1. CrHg3O6 in P-1, triclinic: r2SCAN+rVV10 magnetization M 0.00 μB/atom
2. LiMgSbO4 in Imma: a learned potential, which relaxed it where DFT didn't MLIP-optimized volume 11.15 A^3/atom, ΔEf (MLIP-only relaxation) -2.279 eV atom⁻¹, ML-predicted energy above hull at the ML-relaxed geometry 21 meV per atom
3. Al3RhO6 in Cm: r2SCAN+rVV10 E_f -2.70 eV atom⁻¹
4. Ge2HfN4 in P2_1/m, monoclinic: PBEsol ⟨d⟩ from the Hf site to its 4 NNs 2.039 angstrom
5. FeAs2 in Pnnm, orthorhombic, at 10 GPa: PET-OMAD-S (machine-learned potential) lattice thermal conductivity at room temperature, averaged over x, y and z 48.57 W/(m·K), lattice thermal conductivity (κxx + κyy + κzz)/3 at room temperature with one isotope per element 48.87 W/(m·K)
6. rutile MgF2, at 3 GPa: HSE06 calculated Eg^dir 9.604 eV; vs experimental value: MgF2 (P42/mnm) at ambient pressure: optical gap = 11.8 eV (single crystal, approximate one-photon absorption edge)
7. Gd2CF2 in P-3m1, trigonal: r2SCAN volumetric mass density 7.84 g/cm³, E_hull (compound itself excluded from the hull) -71 meV per atom, cohesive energy per atom 6.07 eV atom⁻¹
8. TlBrO3 in R3m, rhombohedral: r2SCAN (remark: without LO-TO splitting) ω_max(Γ) 794 cm-1
9. NbTa4B5 in Cmcm, orthorhombic: PBE atomic volume 11.4 A^3/atom
10. HgTlF3 in Pm-3m, cubic: HSE06 calculated smallest direct band-gap energy Eg,dir 5.22 eV, volumetric mass density 8.09 g/cm³, E_hull (compound itself excluded from the hull) 45 meV per atom
11. zinc-blende HgSe in F-43m, cubic: r2SCAN volumetric mass density 7.86 g/cm³, E_hull (compound itself excluded from the hull) 5 meV per atom, cohesive energy per atom 1.75 eV atom⁻¹, D(EF) 0.01 per eV per atom; vs experimental value: density = 8.2 g/cm³ (zincblende, 300 K), cohesive energy = 80 kcal/mol, or 1.73 eV per atom
12. Ir4Ni2WHf in Amm2, orthorhombic: r2SCAN magnetization M 0.17 μB/atom
13. Tl2IBr in Fm-3m, cubic: r2SCAN+rVV10 volumetric mass density 7.57 g/cm³, E_hull (compound itself excluded from the hull) 16 meV per atom, cohesive energy per atom 2.73 eV atom⁻¹
14. CuYOSe in P4/nmm, tetragonal: a calculation of effective masses (r2SCAN on LDA's structure, without spin-orbit coupling) smallest principal effective mass of holes 0.60 mₑ, effective hole mass mh* along the direction of largest mass 2.14 mₑ, hole DOS mass 2.16 mₑ, vertical energy spacing from the valence band edge to the next band below 0.00 eV, smallest energy separation to the next band among states near the valence band maximum 0.00 eV, average effective mass of the heavier carrier 0.79 mₑ
15. MoReS4 in Pmmn, sheet, 1 layer: PBE+D3(BJ) cleaving energy 0.59 J/m²
16. LiBeN in R3m: r2SCAN+rVV10 magnetization M 0.00 μB/atom
17. InP: r2SCAN+rVV10 volumetric mass density 4.75 g/cm³, E_hull (compound itself excluded from the hull) -251 meV per atom, cohesive energy per atom 3.45 eV atom⁻¹; vs experimental value: density = 4787 kg/m³, or 4.787 g/cm³ (cubic -43m), cohesive energy = 630 kJ/mol (heats of formation)
18. GaScN2 in R-3m, rhombohedral: PBE average electron effective mass 0.50 mₑ
19. wurtzite AlP in P6_3mc, hexagonal: LDA average electron effective mass 0.31 mₑ
20. Pb3CaSe4 in Pm-3m, cubic: PBEsol transverse acoustic velocity vT in polycrystalline form 2.011 km/s, elastic-constant Debye temperature TD 219.9 K
21. cubic BaCl2 in Fm-3m, at 4 GPa: PBEsol (remark: without LO-TO splitting) ω_max(Γ) 195 cm-1
22. Mn2Ag3O5 in P-1, triclinic: r2SCAN+U volumetric mass density 7.31 g/cm³
23. MoTaSe in P4/nmm, tetragonal: r2SCAN+D4 atomic volume 18.5 A^3/atom
24. ZrSi2-type HfSi2: vdW-DF-cx atomic volume 16.2 A^3/atom; vs experimental value: volume = 16.23 Å³/atom (diffraction)